Calculated properties

compound, space group, case, functional, remark, result, measured
LaTe3, Cmcm, -, LDA, -, longitudinal sound speed 3.26 km/s; transverse elastic wave velocity 1.84 km/s; characteristic Debye temperature Θ 184 K, "Debye temperature = 180 K (from the low-temperature heat capacity, on a single crystal)"
trigonal HfO8PbV2, P-3m1, -, HSE06, -, calculated bandgap energy 4.61 eV, -
orthorhombic Ca4Ge3In, Pmm2, -, r2SCAN, -, average volume of calcium atoms by Bader partitioning 15.6 Å^3; average volume of indium atoms by Bader partitioning 39.1 Å^3; average volume of germanium atoms by Bader partitioning 36.3 Å^3, -
monoclinic BiKSe3Zn, P2_1/m, -, r²SCAN+rVV10, -, principal EFG component Vzz at the K site -0.33 ×10²¹ V/m²; EFG asymmetry parameter η at the K site 0.10; unsigned quadrupole coupling constant (QCC) of K 0.475 MHz; highest zero-field quadrupole resonance frequency of the K nuclei 0.238 MHz; principal EFG component Vzz at the Bi site -9.58 ×10²¹ V/m²; EFG asymmetry parameter η at the Bi site 0.33, -
chalcopyrite MgSb2Sn, -, "vacant Sn site (VSn), in the growth that favours it most", r²SCAN+rVV10 with HSE06 band edges, further charges may be stable, energy of formation for net charge +2 with the electron chemical potential at the VBM 1.61 eV; energy of formation for net charge 0 with the electron chemical potential at the VBM 1.55 eV; energy of formation for net charge -1 with the electron chemical potential at the VBM 2.56 eV; energy of formation for net charge -2 with the electron chemical potential at the VBM 3.42 eV; energy of formation for net charge -3 with the electron chemical potential at the VBM 4.71 eV; energy of formation for net charge -4 with the electron chemical potential at the VBM 6.00 eV, -
Pt3Cu2, R-3m, at 20 GPa, LDA, -, density of states N(E) averaged over approximately EF ± 0.2 eV 0.768 states/eV per atom, -
beta-TaON, P21/c, electrons, HSE06 + SOC, -, thermopower at 600 K for a doping level of 1e+18 cm⁻³ -585 μV/K; thermopower at 600 K for a doping level of 1e+19 cm⁻³ -389 μV/K; thermopower at 600 K for a doping level of 1e+20 cm⁻³ -207 μV/K; thermopower at 600 K for a doping level of 1e+21 cm⁻³ -100 μV/K, -
calcium ferrite-type In2O4Sr, -, at 300 K, r2SCAN, -, phononic part of the thermal conductivity for heat flow along the crystallographic a axis 5.6 W/mK; b-direction phonon thermal conductivity kph 11 W/mK; phonon thermal conductivity parallel to c 5.2 W/mK, -
monoclinic O8Pb2Ti3, C2/m, "Pb-on-Ti antisite defect (PbTi), site 4h at 0 0.26 0.5, in the growth that favours it most", r²SCAN+rVV10 with HSE06 band edges, further charges may be stable, energy of formation for net charge 0 with the electron chemical potential at the VBM 1.65 eV; energy of formation for net charge -1 with the electron chemical potential at the VBM 3.17 eV; energy of formation for net charge -2 with the electron chemical potential at the VBM 3.96 eV, -
tetragonal CoPt, P4/nmm, -, r2SCAN, -, plasma frequency 6.96 eV; Fermi velocity vF (rms) 5.45 ×10⁵ m/s; ρ0 × λ 6.72 ×10⁻¹⁶ Ω m²; smallest intraband plasma frequency 5.36 eV; max. plasma freq. 7.63 eV; resistivity × MFP along the best axis 5.33 ×10⁻¹⁶ Ω m², -
cubic GeSr2, Fm-3m, -, r2SCAN, -, m*_DOS (electrons) 1.4 m0; CB effective density of states at room temperature 4e+19 per cm³; energy separation between the two lowest conduction bands 1.34 eV; effective hole mass 1.6 m0; mdh* 5.5 m0; Nv at room temperature 3.2e+20 per cm³, -
monoclinic FO3SeY, P2_1/m, +0.75% uniaxial strain along [100], r²SCAN+D3(BJ)-ATM, without LO-TO splitting, highest optical phonon frequency at Γ 867 cm^-1, -